formula, space group, case, theory, remark, result, observed
W3Mo4Cr, P4/mmm, -, r²SCAN, -, E_above_hull 74 meV per atom; crystal binding energy relative to isolated atoms 6.17 eV atom⁻¹; density of states at the Fermi energy 0.53 per eV per atom; bare electronic specific heat coefficient γ 9.92 mJ/(mol K²); crystal density 13.41 g/cm3; formation enthalpy with spin-orbit coupling 0.076 eV atom⁻¹, -
Pd₃Sb₂S₂, I2₁3, -, r²SCAN, -, E_above_hull 89 meV per atom; crystal binding energy relative to isolated atoms 3.69 eV atom⁻¹; density of states at the Fermi energy 0.23 per eV per atom; bare electronic specific heat coefficient γ 3.85 mJ/(mol K²); crystal density 7.43 g/cm3; formation enthalpy with spin-orbit coupling -0.357 eV atom⁻¹, -
TiSTe, P-6m2, -, PBEsol+DMFT, -, Sommerfeld constant 4.578 mJ/(mol K²), -
Bi₂In₄S₉, P-3c1, -, r²SCAN, -, equilibrium volume at room temperature 24.31 A^3/atom; mass density at room temperature 5.31 g/cm3; static-lattice bulk modulus 76 GPa; bulk modulus K at T = 0 K 75 GPa; bulk modulus K at room temperature 73 GPa; heat capacity Cp at room temperature 356 J/(mol K), Bi2In4S9 (P21/m): volume 23.40 Å³/atom (diffraction)
SrAg₂Ga₃, Cmcm, -, r²SCAN, -, E_above_hull 85 meV per atom; crystal binding energy relative to isolated atoms 2.95 eV atom⁻¹; density of states at the Fermi energy 0.21 per eV per atom; bare electronic specific heat coefficient γ 3.00 mJ/(mol K²); crystal density 6.77 g/cm3, -
zirconia (ZrO2), P4₂/nmc, -, r²SCAN, -, equilibrium volume at room temperature 11.45 A^3/atom; mass density at room temperature 5.96 g/cm3; static-lattice bulk modulus 182 GPa; bulk modulus K at T = 0 K 175 GPa; bulk modulus K at room temperature 170 GPa; heat capacity Cp at room temperature 57.9 J/(mol K), "volume 11.16 Å³/atom (diffraction), density 6.1 g/cm³ (tetragonal, high-temperature form), heat capacity 51.6 J/(mol K) (tetragonal, ceramic, 298 K); ZrO2 (ZrO2 type, 7-coordinated, P21/c): bulk modulus 210 GPa"
Nb₂Pd₂Pt, Immm, -, r²SCAN, -, E_above_hull 30 meV per atom; crystal binding energy relative to isolated atoms 5.86 eV atom⁻¹; density of states at the Fermi energy 0.66 per eV per atom; bare electronic specific heat coefficient γ 7.75 mJ/(mol K²); crystal density 12.44 g/cm3; formation enthalpy with spin-orbit coupling -0.514 eV atom⁻¹, -
Li₂SrCu₂P₂, R-3m, -, r²SCAN, -, E_above_hull 0.0 meV per atom; crystal binding energy relative to isolated atoms 3.58 eV atom⁻¹; density of states at the Fermi energy 0.14 per eV per atom; bare electronic specific heat coefficient γ 2.24 mJ/(mol K²); crystal density 4.22 g/cm3, -
"amorphous Ta₂O₅–La₂O₃–Al₂O₃ (77 mol% Ta₂O₅, 12 mol% La₂O₃, 11 mol% Al₂O₃)", -, -, r2SCAN+rVV10, a learned potential made the glass, phonon contribution to the entropy at room temperature 2.45 k_B per atom; E_ZPE 71.7 meV per atom, -
Cu₂CSe₃, P1, -, "PET-MAD, harmonic, on a structure that the potential relaxed and DFT didn't", -, upper edge divided by lower edge of the lowest-frequency gap in the phonon spectrum computed with a machine-learning force field (1 without a gap) 1; zero-point vibrational energy (ZPVE) from a machine-learning interatomic potential 51.1 meV per atom; vibrational entropy at 298 K from a machine-learning potential 210.6 J/(mol K), -
Hf2CoNiIr2Al2, P-4m2, -, r²SCAN, -, E_above_hull 8 meV per atom; crystal binding energy relative to isolated atoms 6.30 eV atom⁻¹; density of states at the Fermi energy 0.41 per eV per atom; bare electronic specific heat coefficient γ 7.76 mJ/(mol K²); crystal density 12.76 g/cm3; formation enthalpy with spin-orbit coupling -0.856 eV atom⁻¹, -
NbV₆Mo₂, C2/m, -, r²SCAN, -, E_above_hull 43 meV per atom; crystal binding energy relative to isolated atoms 5.13 eV atom⁻¹; density of states at the Fermi energy 1.20 per eV per atom; bare electronic specific heat coefficient γ 25.47 mJ/(mol K²); crystal density 7.60 g/cm3, -
Ba₈Bi₃Sb₂, Cmmm, -, r2SCAN+rVV10, -, E_above_hull 88 meV per atom; crystal binding energy relative to isolated atoms 3.51 eV atom⁻¹; density of states at the Fermi energy 0.22 per eV per atom; bare electronic specific heat coefficient γ 6.6 mJ/(mol K²); crystal density 5.49 g/cm3; formation enthalpy with spin-orbit coupling -1.116 eV atom⁻¹, -
amorphous Co₇₀B₂₃C₇ (at.%), -, -, r²SCAN, a learned potential made the glass, phonon contribution to the entropy at room temperature 2.73 k_B per atom; E_ZPE 55.9 meV per atom, -
TiPb2S3Se3, P3m1, -, PBEsol+DMFT, -, Sommerfeld constant 2.457 mJ/(mol K²), -
BiMnIrO₆, P4₂nm, -, r2SCAN+U, -, E_above_hull 97 meV per atom; density of states at the Fermi energy 0.13 per eV per atom; bare electronic specific heat coefficient γ 2.70 mJ/(mol K²); crystal density 8.60 g/cm3; formation enthalpy with spin-orbit coupling -1.241 eV atom⁻¹, -
Au₅Zn₂, Ibam, -, r²SCAN, -, E_above_hull 19 meV per atom; crystal binding energy relative to isolated atoms 3.01 eV atom⁻¹; density of states at the Fermi energy 0.23 per eV per atom; bare electronic specific heat coefficient γ 3.78 mJ/(mol K²); crystal density 15.73 g/cm3; formation enthalpy with spin-orbit coupling -0.146 eV atom⁻¹, -
TiCoZn2, Pmmn, -, r²SCAN, -, crystal binding energy relative to isolated atoms 3.29 eV atom⁻¹; density of states at the Fermi energy 0.41 per eV per atom; bare electronic specific heat coefficient γ 3.88 mJ/(mol K²); crystal density 7.41 g/cm3, -
Fe₃RhSb₈, P2/m, -, r²SCAN, -, E_above_hull 85 meV per atom; crystal binding energy relative to isolated atoms 3.38 eV atom⁻¹; density of states at the Fermi energy 0.28 per eV per atom; bare electronic specific heat coefficient γ 7.8 mJ/(mol K²); crystal density 8.05 g/cm3; formation enthalpy with spin-orbit coupling -0.060 eV atom⁻¹, -
V₃ReW₂P₆, P-31m, -, PBEsol+DMFT, -, Sommerfeld constant 15.72 mJ/(mol K²), -
Ta₃Pd, Pm-3n, -, PBEsol, -, lowest Γ-point phonon frequency excluding acoustic modes (imaginary reported as negative) 83.23 1/cm; αV/3 (300 K) 6.288 ppm/K; mean Gruneisen parameter ⟨γ⟩ (300 K) 1.748; Cp at room temperature 99.92 J/(mol K); entropy at 298.15 K 157.68 J/(mol K), -
TaNbAu, P4/nmm, -, PBEsol+DMFT, -, Sommerfeld constant 5.313 mJ/(mol K²), -
BaYAgO₃, P2₁/m, -, r²SCAN, -, vib. entropy (50 K) 24.6 J/(mol K); vib. entropy (100 K) 62.4 J/(mol K); vib. entropy (200 K) 126.6 J/(mol K); vib. entropy (298 K) 174.6 J/(mol K); vib. entropy (600 K) 271.2 J/(mol K); vib. entropy (1000 K) 345.6 J/(mol K), -
ZrMn₆Si₆, P6/mmm, -, r2SCAN+DMFT at 600 K with a fixed double counting, -, share of the density of states projected onto magnetic ions at the poorer gap edge in dynamical mean-field theory (0 if there is no gap or a wide band sets it) 0.00 %; electronic heat capacity coefficient by DMFT 110 mJ/(mol K²), -
AuNiTe₂, R-3m, on the lattice of AgNiTe2, PBEsol+DMFT, -, Sommerfeld constant 7.192 mJ/(mol K²), -
TaNiAl, Imma, -, r²SCAN, -, E_above_hull 0.0 meV per atom; crystal binding energy relative to isolated atoms 5.89 eV atom⁻¹; density of states at the Fermi energy 0.62 per eV per atom; bare electronic specific heat coefficient γ 4.38 mJ/(mol K²); crystal density 10.67 g/cm3; formation enthalpy with spin-orbit coupling -0.492 eV atom⁻¹, -
Ac₃Pt₈Au, R3m, -, "r2SCAN, harmonic", -, "vibrational entropy S_vib at 298 K (r2SCAN) 568 J/(mol K); largest vibrational wavenumber at the Brillouin-zone centre (r2SCAN, LO shift omitted) 190 1/cm; wavenumber of the largest imaginary mode at the r²SCAN level (written as negative, 0 if absent) 0 1/cm; r2SCAN frequency of the lowest optical mode at Γ (negative values denote imaginary frequencies) 33 1/cm; r²SCAN mean phonon frequency 94 1/cm; zero-point energy EZP from r2SCAN phonons 17.4 meV per atom", -
Ba2NiZn, Amm2, -, r2SCAN+rVV10, -, E_above_hull 101 meV per atom; crystal binding energy relative to isolated atoms 2.79 eV atom⁻¹; density of states at the Fermi energy 0.68 per eV per atom; bare electronic specific heat coefficient γ 6.40 mJ/(mol K²); crystal density 5.08 g/cm3, -
O3-sodium cobalt oxide (NaCoO2), R-3m, -, PBEsol, -, lowest Γ-point phonon frequency excluding acoustic modes (imaginary reported as negative) 197.7 1/cm; αV/3 (300 K) 10.16 ppm/K; linear thermal expansivity normal to the c-axis at room temperature 7.060 ppm/K; linear expansion coefficient α∥c at room temperature 16.37 ppm/K; mean Gruneisen parameter ⟨γ⟩ (300 K) 1.365; Cp at room temperature 75.48 J/(mol K), "linear thermal expansion coefficient 9.8 10⁻⁶/K (O3-type layered, powder, in the basal plane, 300 K, temperature-dependent synchrotron XRD), linear thermal expansion coefficient 17.1 10⁻⁶/K (O3-type layered, powder, along c, 300 K, temperature-dependent synchrotron XRD)"
Co25Ni4, I-43m, -, r²SCAN, -, E_above_hull 72 meV per atom; crystal binding energy relative to isolated atoms 4.66 eV atom⁻¹; density of states at the Fermi energy 0.96 per eV per atom; bare electronic specific heat coefficient γ 65.5 mJ/(mol K²); crystal density 9.01 g/cm3, -
Hf₂Pd₃PtAu₂, C222, -, PBEsol+DMFT, -, Sommerfeld constant 5.488 mJ/(mol K²), -
KAgP2O6, P21/c, -, r²SCAN, -, molar heat capacity at constant volume at 50 K 51 J/(mol K); molar heat capacity at constant volume at 100 K 92 J/(mol K); molar heat capacity at constant volume at 200 K 141 J/(mol K); molar heat capacity at constant volume at 298 K 171 J/(mol K); molar heat capacity at constant volume at 600 K 217 J/(mol K); molar heat capacity at constant volume at 1000 K 236 J/(mol K), -